At the r²SCAN level, monoclinic CuVO3 (Cm, No. 8) shows a volume of 14.6 Å³ per atom. At the r2SCAN+U shifted to the HSE06 gap level, triclinic ZnVP2O7 (P-1, No. 2) shows a principal index of refraction at λ = 589 nm with vibration direction 38° from c of 1.71, a 589 nm refractive index along an indicatrix axis inclined at 30° to b of 1.74 and a refractive index for 589 nm light polarised at an angle of 33° to the a-axis of 1.76. At the HSE level, MnCrF5 (C2/c) shows a computed minimum vertical gap between the valence and conduction bands of 3.76 eV. At the HSE level, SnMo5O8 (P21/c) shows a largest absolute integrated magnetization in any Mo atomic sphere of 1.03 μB. According to r2SCAN+U, KPu(SO4)2 (P-1) has a magnetic moment at the Pu site of 4.53 μB. According to r²SCAN, orthorhombic YZr5O9Se2F (Pmm2, No. 25) has a volume of 13.6 Å³ per atom. At the r2SCAN and r2SCAN+rVV10 level, K3OBr (Pm-3m) shows an ε_inf of 2.71, an ionic dielectric constant ε_ion of 8.11, a real part of the refractive index of 1.65, an optical birefringence of 0.000, a reflectance in the transparent region below the gap of 0.060 and a clamped-ion polarisability of 11.9 Å³ per formula unit. At the r²SCAN level, Ta5Mo4Co (P4/mmm) shows a magnitude of the Co spin magnetic moment with spin-orbit coupling of 1.54 μB and a net μ_spin (SOC) of 1.06 μB per formula unit. At the r2SCAN+rVV10 level, monoclinic C20H12B2Br2 (P21/c, No. 14) shows a ΔH_f of -0.03 eV/atom. At the GGA-PBEsol level, InN (F-43m) shows a volume of 15.5 Å³ per atom. Experimentally, InN (P63mc) has a volume of 15.39 Å³/atom (diffraction). According to r²SCAN, trigonal TaTi2Co9 (P-3m1, No. 164) has a ΔH_f of -0.09 eV/atom. According to r2SCAN+U, monoclinic NaPuCl5 (C2/c, No. 15) has an energy above the ground-state hull of 15 meV per atom and a D_calc of 3.72 g/cc. According to r²SCAN, orthorhombic Zr2Au3Al4 (Cmce, No. 64) has a Fermi-level DOS projected onto Zr 4d orbitals (per eV per Zr atom) of 0.68, a Fermi-level DOS projected onto Au 5d orbitals (per eV per Au atom) of 0.076 and a Fermi-level DOS projected onto Al 3p orbitals (per eV per Al atom) of 0.18. At the r²SCAN level, orthorhombic Ba2SrF6 (Immm, No. 71) shows an energy above the ground-state hull of 12 meV per atom, a crystal binding energy relative to isolated atoms of 5.43 eV/atom and a D_calc of 4.74 g/cc. At the r2SCAN+rVV10 with HSE06 band edges level, a missing In atom (VIn) in trigonal InSiSe3 (P-31m, No. 162) (in the growth that favours it most) (remark: further charges may be stable) shows a midgap formation energy of 2.88 eV. According to r²SCAN, rhombohedral KAtF2 (R-3m, No. 166) has an electric field gradient V_zz at F of 13.8 ×10²¹ V/m² and a F quadrupolar asymmetry parameter η_Q of 0.00. At the r2SCAN+rVV10 level, monoclinic C8H8Br2O2 (P21/c, No. 14) shows an energy above the ground-state hull of 279 meV per atom, a crystal binding energy relative to isolated atoms of 4.62 eV/atom and a D_calc of 2.16 g/cc. At the r²SCAN level, monoclinic Ca2HoTaO6 (P21/c, No. 14) shows a bulk modulus of 157 GPa. At the r²SCAN level, orthorhombic La2Mn2O5 (Pbam, No. 55) (+4.5% shear strain between [001] and [010]) shows a mean NN distance of 2.078 Å, a distance from oxygen to the closest atom in its first coordination shell of 1.960 Å and a distance from oxygen to the furthest atom in its first coordination sphere of 2.003 Å. According to r2SCAN with HSE06 band edges, a missing Al atom (VAl) in monoclinic Ag2Al2SeS3 (C2, No. 5) (in the growth that favours it most) has a formation energy at the VBM for charge state +2 of 1.94 eV, a formation energy at the VBM for charge state +1 of 2.20 eV, a formation energy at the VBM for charge state 0 of 3.03 eV, a formation energy at the VBM for charge state -2 of 5.65 eV and a formation energy at the VBM for charge state -3 of 7.66 eV. According to r²SCAN, HgCrF6 (R-3) has a cell parameter a of 5.125 Å and a unit cell dimension c of 14.26 Å. Experimentally, it has a = 5.128, c = 14.265 Å. According to r2SCAN+rVV10, orthorhombic RbGd2CuSe4 (Cmcm, No. 63) (at 600 K) has a cubic anharmonic force as a percentage of the harmonic force at classical thermal displacements of 30, a percentage of the inverse lifetime of heat-carrying phonons due to four-phonon collisions of 20 and a coherence contribution to lattice thermal conductivity in percent of 17. According to HSE, rhombohedral Ag6HgF12 (R-3, No. 148) has a largest absolute integrated magnetization in any Ag atomic sphere of 0.43 μB and a largest absolute integrated magnetization in any F atomic sphere of 0.15 μB. According to r²SCAN, monoclinic Li2ZnGeO4 (Pc, No. 7) has a largest principal value of the r2SCAN BTE lattice thermal conductivity tensor at 300 K of 15.25 W/m-K.